Simulation summary

Q: What does SevenNet-l3i5 (machine-learned potential) give for PbTe (P6<sub>3</sub>/mmc) (under uniaxial strain of -1.6% in the [11-20] direction) (remark: without LO-TO splitting)?
A: The highest zone-center phonon frequency is 97 cm-1.
Experiment gives unstrained PbTe (Fm-3m) a highest zone-centre phonon of 31.69 cm⁻¹ (300 K, zone-centre TO phonon).

Task: estimate the MACE-MPA-0 (machine-learned potential) result for Sc<sub>3</sub>S<sub>4</sub> (I-43d) (remark: without LO-TO splitting).
Answer: highest zone-center phonon frequency 293 cm-1

Q: What does r2SCAN0 give for LuY(BO<sub>3</sub>)<sub>2</sub> (R-3) (remark: without LO-TO splitting)?
A: The highest zone-center phonon frequency is 1286 cm-1.

Task: estimate the r2SCAN+rVV10 result for NbV3O10 (P-4m2) (remark: has imaginary modes; without LO-TO splitting).
Answer: highest zone-center phonon frequency 983 cm-1